{"compound": "elpasolite K2NaScF6", "space_group": "Fm-3m", "method": "HSE06", "calculated bandgap [eV]": 9.29}
{"compound": "A15 V3Ge", "method": "PBEsol", "cell parameter a [Å]": 4.705, "ρ [g/cm^3]": 7.188, "average nearest-neighbour interatomic distance [Å]": 2.422, "lab value": "a = 4.769 Å (beta-W type (A15), X-ray diffraction)"}
{"compound": "lead bismuth mercury fluoride (PbBiHg2F7)", "space_group": "Cmcm, no. 63", "method": "HSE06", "calculated minimum direct band gap [eV]": 3.58, "ρ [g/cm^3]": 7.03}
{"compound": "rock-salt HfN", "space_group": "Fm-3m, no. 225", "method": "PBEsol", "EPC constant λ": 0.724, "electron mean free path at 300 K [nm]": 6.032}
{"compound": "lanthanum copper iron oxide (La2CuFeO6)", "space_group": "R-3, no. 148", "method": "HSE06", "Eg (HSE06) [eV]": 1.18}
{"compound": "LuAlGeO5", "space_group": "Pbam, no. 55", "method": "r2SCAN", "ρ [g/cm^3]": 7.13, "decomposition energy ΔEd (compound minus competing phases) [meV atom⁻¹]": -4, "E_coh [eV per atom]": 6.24}
{"compound": "Li2ZrN2", "space_group": "P-3m1", "system": "-1.6% biaxial strain in the (0001) plane", "method": "GW (G0W0 from PBEsol)", "calculated bandgap [eV]": 2.55}
{"compound": "intermetallic Pd2CuIn", "space_group": "P4/mmm, no. 123", "method": "PBEsol", "ΔEf [eV per atom]": -0.41}
{"compound": "iron chromium selenide (FeCr2Se4)", "space_group": "C2/m, no. 12", "method": "r2SCAN", "remark": "the magnetic order is undecided", "magnetization M [μ_B/atom]": 0.00}
{"compound": "cadmium telluride (CdTe)", "method": "r2SCAN+D4", "harmonic average of the effective mass of holes over crystal directions [m_0]": 0.208, "lab value": "hole mass = 0.72 mₑ (of the heavy hole)"}
{"compound": "MgSiAs2O8", "space_group": "Amm2", "system": "+2% uniaxial strain along [010]", "method": "LDA", "calculated bandgap [eV]": 2.11}
{"compound": "B2 TiOs", "space_group": "Pm-3m, no. 221", "method": "PBEsol", "cell volume per atom [Å3/atom]": 14.3, "lab value": "volume = 14.47 Å³/atom (diffraction)"}
{"compound": "lithium hafnium fluoride (Li2HfF6)", "space_group": "P-31m, no. 162", "method": "r2SCAN", "ρ [g/cm^3]": 5.21, "decomposition energy ΔEd (compound minus competing phases) [meV atom⁻¹]": -15, "E_coh [eV per atom]": 5.36}
{"compound": "cesium nickel chloride (Cs2NiCl5)", "space_group": "P4/mmm, no. 123", "method": "r2SCAN", "ΔEf [eV per atom]": -1.59}
{"compound": "lithium nickel oxide (LiNiO2)", "space_group": "P2_1/c, no. 14", "method": "r2SCAN+U", "max. atomic moment [Bohr magnetons]": 0.99, "magnetization [T]": 0.00, "E(lowest non-FM order) − E(FM) [meV per magnetic atom]": -3.4}
{"compound": "hexagonal WC", "space_group": "P-6m2", "system": "+3% biaxial strain in the (0001) plane", "method": "SevenNet-0 (machine-learned potential)", "total energy per atom referenced to zero strain [meV atom⁻¹]": 32.72, "⟨σ∥⟩ (tension positive) [GPa]": 15.34}